With DFT (LDA), we obtain for ordered Sn0.5Si0.5C (space group P63mc, No. 186) (+1.5% shear deformation between [1-100] and [0001]) an orientationally averaged effective hole mass (harmonic average) of 0.482 m₀.
Calculations on CdZrF6 (space group Fm-3m) with DFT (PBE) yield a magnetic moment per atom of 0.00 μB per atom.
With DFT (r2SCAN), we obtain for cubic BSb a calculated density of 6.09 g/cm³, an energy relative to competing phases of 304 meV per atom and an atomisation energy per atom of 4.06 eV/atom.
Calculations on potassium silver niobium oxide (K2AgNbO4) (space group Amm2, No. 38) with DFT (r2SCAN) yield a calculated density of 4.22 g/cm³ and an atomisation energy per atom of 4.82 eV/atom.
With PBE+D3(BJ), we obtain for a sheet of Ga4SeS3 (space group Cm) (1 layer) a cleavage energy of 0.29 J m⁻².
Calculations on the Mn-Fe-Pt compound MnFePt2 (space group Pmmm, No. 47) with DFT (r2SCAN) yield a magnetic moment per atom of 0.00 μB per atom.
With r²SCAN+U, we obtain for potassium cobalt fluoride (K3CoF6) (space group P21/c, No. 14) (spin-restricted) a calculated density of 3.10 g/cm³. As measured, K3CoF6 (phase not stated) has a density of 3.11 g/cm³.
Calculations on plattnerite (PbO2) with hybrid DFT (HSE06) yield a calculated energy gap of 0.27 eV. When PbO2 (P42/mnm) is measured, the optical gap is 1.7 eV (β).
Calculations on Mo (space group Im-3m) (at 2.5 GPa) with vdW-DF-C09 yield a V/N of 15.3 A^3/atom. Experimentally, Mo (Im-3m) at ambient pressure has a volume of 15.58 Å³/atom (diffraction).
Calculations on NbTa2C3 (space group P-3m1) with DFT (PBEsol) yield a wavenumber of the lowest-lying optical phonon at the Brillouin zone centre (negative if imaginary) of 110.1 cm⁻¹, a 300 K lattice-scattering resistivity in the basal plane of 17.43 micro-ohm cm, a 300 K lattice-scattering resistivity along c of 17.41 micro-ohm cm, a λep of 0.761 and a mean free path of electrons at 300 K of 4.467 nm.
With hybrid DFT (HSE06), we obtain for double perovskite Cs2AgInBr6 (space group Fm-3m, No. 225) (in the unit cell of Cs2AgBiBr6) a calculated energy gap of 1.51 eV. Experimentally, unstrained Cs2AgInBr6 (Fm-3m) has an optical gap of 2.36 eV (powder, diffuse reflectance).
With DFT (r2SCAN), we obtain for zirconium palladium silicide (ZrPd2Si2) (space group I4/mmm, No. 139) an average DOS within approximately ±0.2 eV of the Fermi level of 0.485 states/eV per atom.